Simulation summary

Calculations on Zr6SiAs2 (P-62m, No. 189) with LDA (remark: doubtful: it includes the strain energy of another functional's geometry) yield a heat of formation of -0.95 eV/atom. With r2SCAN+rVV10, we obtain for C6H10N4 (P2_1/c, No. 14) a heat of formation of -0.07 eV/atom. Calculations on Ce3Pd3Bi4 (I-43d, No. 220) with r2SCAN+rVV10, corrected for spin-orbit coupling yield a heat of formation of -0.87 eV/atom. Calculations on Y4HfZrAs5P (Cm, No. 8) with MACE-MPA-0 (machine-learned potential) yield a heat of formation of -1.41 eV/atom. With LDA, we obtain for Ni2AuSi (P4/mmm) a heat of formation of -0.22 eV/atom. Calculations on YNi4PSe4 (R-3m) with r2SCAN+rVV10 yield a heat of formation of -0.71 eV/atom. With mBEEF, we obtain for KAsS3 (Immm, No. 71) (remark: doubtful: it includes the strain energy of another functional's geometry) a heat of formation of -0.60 eV/atom. Calculations on Mg3CdIn8S16 (P2/m) with r2SCAN+rVV10 yield a heat of formation of -0.98 eV/atom. Calculations on Hg5Be2Te7 (R-3m) with PET-OMat-S (machine-learned potential) yield a heat of formation of 0.07 eV/atom. Calculations on WGe2 (I4/mmm, No. 139) with r²SCAN yield a heat of formation of 0.13 eV/atom. With r²SCAN, we obtain for Ta2GeC (P6_3/mmc, No. 194) a heat of formation of -0.54 eV/atom. With r2SCAN+rVV10, we obtain for GeS (P63mc) a heat of formation of -0.21 eV/atom. Experimentally, GeS (orthorhombic, Pnma) has a formation enthalpy of -69 kJ/mol. Calculations on GeS2 (I-42d) with rev-vdW-DF2 yield a heat of formation of -0.34 eV/atom. Measurements on GeS2 (P21/c) find a formation enthalpy of -125 kJ/mol, or -0.431 eV per atom (at 298 K, by fluorine bomb calorimetry). With r²SCAN, we obtain for TaWMoCr (F-43m, No. 216) a heat of formation of 0.01 eV/atom. With r2SCAN+U, we obtain for Fr2FeF6 (I4/mmm) a heat of formation of -2.64 eV/atom. Calculations on NbPd (P4/mmm) with r²SCAN yield a heat of formation of -0.30 eV/atom. Calculations on RbCr3S5 (C2/m, No. 12) with r²SCAN yield a heat of formation of -1.18 eV/atom. With r²SCAN, we obtain for Na2PbPuS4 (P2/m, No. 10) a heat of formation of -1.42 eV/atom. Calculations on carlinite (Tl2S) with r2SCAN+rVV10 yield a heat of formation of -0.42 eV/atom. Experimentally, Tl2S (R-3) has a formation enthalpy of -22.7 kcal/mol (298 K). With r²SCAN, we obtain for MgNb4N3 (R-3m, No. 166) a heat of formation of -0.97 eV/atom. With r2SCAN+rVV10, we obtain for CaPtCl6 (C2/c, No. 15) a heat of formation of -1.48 eV/atom. With r²SCAN, we obtain for Zr2MoNi (P4/mmm, No. 123) a heat of formation of -0.18 eV/atom. Calculations on SrGd2Al2O7 (I4/mmm, No. 139) with r²SCAN yield a heat of formation of -3.51 eV/atom. Calculations on Ta6Te3S (Amm2, No. 38) with SevenNet-l3i5 (machine-learned potential) (remark: doubtful: it includes the strain energy of another functional's geometry) yield a heat of formation of -0.40 eV/atom.